DFT results

Crystal	Space group	Case	Theory	Volume [Å³/atom]	experiment
B4RhRu3Ta2	P1	-	PBE	11.4	-
ClIPb	Pnma	-	r2SCAN+rVV10	30.1	-
InSc2N3	I-4m2	-	PBEsol	14.6	-
Al2CoRu	P4/mmm	-	PBEsol	12.3	-
CsRuSe2	C2/c	-	r2SCAN	32.5	-
In2IrTh6	I4/m	-	PBE	29.1	-
AsLiO3	P-31m	-	r2SCANh	9.8	AsLiO3 (R-3): volume 9.48 Å³/atom (diffraction)
NaPd	Fd-3m	-	PBEsol	17.5	-
Cl6Cs2MnTl	R-3m	-	r2SCAN+U	30.4	-
BaFeO3	R3m	-	r2SCAN	12.9	-
CuSb3	R-3m	-	r2SCAN+rVV10	23.7	-
BeCd3	P63/mmc	-	r2SCAN	18.9	-
CsCu3S2	P-3m1	-	HSE06	28.9	-
φ-AgIn2	I4/mcm	-	AM05	21.8	volume 22.17 Å³/atom (diffraction)
F2O3ScTa	C2/c	-	r2SCAN	13.2	-
LiIr2Ga4	P4/mmm	-	r2SCAN	15.1	-
Lu3NiGa5	P-62m	-	r2SCAN	17.9	-
Hg4Se3Te3Zn2	Pm	biaxial ε∥ = +2%, (100) plane	PBEsol	29.9	-
BaNa2O8W2	P-3	-	r2SCAN	20.5	-
LaAlGe	I41md	+2.4% biaxial strain in the (001) plane	PBEsol	23.6	unstrained LaAlGe (I41md): volume 23.23 Å³/atom (diffraction)
AlBN2	P3m1	-2.25% uniaxial strain along [1-100]	PBEsol	8.1	-
O7P2Th	R-3m	-	r2SCAN	19.3	-
PdGa2	Fm-3m	-	r2SCAN	17.3	-
hexagonal ReB2	P63/mmc	+0.5% uniaxial strain along [0001]	PBEsol	9.0	unstrained ReB2 (P63/mmc): volume 9.08 Å³/atom (diffraction)
rock-salt HLi	-	10 GPa	r2SCAN+D3(BJ)	6.4	HLi (Fm-3m) at ambient pressure: volume 8.16 Å³/atom (diffraction)
FeO8S2Tl	C2/m	-	r2SCAN+U	15.4	-
high-temperature cubic BaO4S	-	-	r2SCAN	16.2	BaO4S (Pnma): volume 14.46 Å³/atom (diffraction)
Cd3MgS4	Cmmm	-	PET-OMat-S (machine-learned potential)	20.2	-
AlTi	P-3m1	-	PBE	17.0	-
Al2BaPd2	I4/mmm	-	r2SCAN	21.9	-
Ir2LiOs2	P63/mmc	-	r2SCAN	13.9	-
Ni2ScZr3	Pmc21	-	r2SCAN	18.8	-